Compound & Symmetry & Case & Theory & Remark & Largest spin moment on one atom [μB] & experiment \\
\hline
AgO6V2 & #2 & under 4 GPa pressure & GGA-PBEsol & - & 0.000 & - \\
Co2PtSiO4 & Fmm2 & - & HSE & - & 2.647 & - \\
HoMn2 & #227 & - & GGA-PBEsol & doubtful & 3.720 & - \\
Co3IrNi2 & #156 & - & HSE & doubtful: the run may have ended in a false, metastable or unconverged electronic or spin state & 2.182 & - \\
BaFeLa2S5 & #140 & FM ordering & HSE & - & 3.458 & - \\
ordered Ba0.5Sr0.5Co2O4 & #147 & uniaxial [0001] strain of +3%, laterally clamped & r²SCAN & - & 2.564 & - \\
Ba3LaRu2O9 & P63/mmc & - & r²SCAN & - & 1.539 & ordered moment = 1.4 μB (6-layer polytype, for Ru, 1.6 K, neutron powder diffraction) \\
K2FeO6I & Fm-3m & - & DFT-LDA & not the ground state & 3.987 & - \\